First-principles data

At the r²SCAN+U ΔSCF, scaled to measurement level, LaMgSiPS6 (R3) shows an estimated energy of the first Ce³⁺ 4f–5d absorption band of 2.66 eV.

According to r²SCAN+U ΔSCF, scaled to measurement, Sr2LaAlO5 (P21/c) has an estimated energy of the first Ce³⁺ 4f–5d absorption band of 2.95 eV.

At the PBEsol ΔSCF, scaled to measurement level, Gd3O(CO3)3(OH) (C2) shows an estimated energy of the first Ce³⁺ 4f–5d absorption band of 3.56 eV.

According to r²SCAN+U ΔSCF, scaled to measurement, monoclinic TaSrRb<sub>2</sub>O<sub>3</sub>N (Pc) has an estimated energy of the first Ce³⁺ 4f–5d absorption band of 2.15 eV.

At the r²SCAN+U ΔSCF, scaled to measurement level, Na2TlGdCl6 (P21) shows an estimated energy of the first Ce³⁺ 4f–5d absorption band of 3.63 eV.

According to r²SCAN+U ΔSCF, scaled to measurement, tetragonal MgGd<sub>2</sub>La<sub>2</sub>CaSi<sub>2</sub>O<sub>12</sub> (I4<sub>1</sub>/acd) has an estimated energy of the first Ce³⁺ 4f–5d absorption band of 2.68 eV.

At the r²SCAN+U ΔSCF, scaled to measurement level, Ca2SiB2O7 (P-421m) shows an estimated energy of the first Ce³⁺ 4f–5d absorption band of 3.50 eV.

At the r²SCAN+U ΔSCF, scaled to measurement level, α-BaZr(PO4)2 (C2/m) shows an estimated energy of the first Ce³⁺ 4f–5d absorption band of 4.21 eV.

At the r²SCAN+U ΔSCF, scaled to measurement level, trigonal SrBaSF<sub>2</sub> (P3m1) shows an estimated energy of the first Ce³⁺ 4f–5d absorption band of 3.45 eV.